Formula & Symmetry & Case & Method & Remark & Average linear CTE at 300 K [10⁻⁶/K] & Average Grüneisen parameter at 300 K & CP(T = 300 K) [J/(mol K)] & Entropy (298.15 K) [J/(mol K)] & experimental value \\
\hline
Mg2BaSb2 & C2/m & - & PET-OMAD-S (machine-learned potential) & - & 12.95 & 1.150 & 121.10 & 199.40 & - \\
W3V & Fm-3m & - & DFT (PBEsol) & - & 4.675 & 1.603 & 94.40 & 118.92 & - \\
NaCl-type strontium monotelluride (SrTe) & - & - & DFT (PBEsol) & - & 15.25 & 1.454 & 49.90 & 91.56 & - \\
Nb & Im-3m & at 3 GPa & DFT (PBEsol) & - & 6.596 & 1.591 & 24.97 & 34.94 & Nb (Im-3m) at ambient pressure: linear thermal expansion coefficient 7.2 10⁻⁶/K, Grüneisen parameter 1.68, heat capacity 25.1 J/(mol K) (300 K), standard entropy 36.4 J/(mol K) (298.15 K, evaluated compilation) \\
K3RbBr4 & Pm-3m & - & DFT (PBEsol) & - & 40.04 & 1.620 & 208.16 & 399.84 & - \\
CsCl-type ruthenium monoaluminide (RuAl) & - & - & PET-OMAD-S (machine-learned potential) & - & 8.214 & 1.800 & 44.98 & 51.16 & - \\
Hf3ZrN4 & Pm-3m & - & DFT (PBEsol) & - & 6.049 & 1.808 & 160.32 & 170.48 & - \\
zinc-blende beryllium monosulfide (BeS) & F-43m & - & PET-OMAD-S (machine-learned potential) & - & 5.673 & 0.743 & 36.38 & 30.78 & heat capacity 34 J/(mol K) (298 K), standard entropy 33.5 J/(mol K) (cubic, 298 K) \\
Al3Ru4Si & Im-3m & - & PET-OMAD-S (machine-learned potential) & - & 8.724 & 2.002 & 179.60 & 197.84 & - \\
TiZrN2 & P4/mmm & - & DFT (PBEsol) & - & 6.829 & 1.869 & 79.12 & 71.28 & - \\
NaCl-type lithium hydride (LiH) & - & - & PET-OMAD-S (machine-learned potential) & doubtful & 11.31 & 0.454 & 27.64 & 18.788 & linear thermal expansion coefficient 47.5 10⁻⁶/K (polycrystal, 300 to 644 K, mean, pressed rods, dilatometry), heat capacity 27.87 J/(mol K) (298 K), standard entropy 20 J/(mol K) (298.15 K, evaluated compilation) \\
elemental barium (Ba) & Im-3m & - & PET-OMAD-S (machine-learned potential) & - & 33.76 & 0.985 & 25.55 & 62.65 & linear thermal expansion coefficient 18 10⁻⁶/K (350 K), Grüneisen parameter 0.86 (bcc), heat capacity 28 J/(mol K) (bcc, 298 K), standard entropy 62.8 J/(mol K) (bcc, 298 K) \\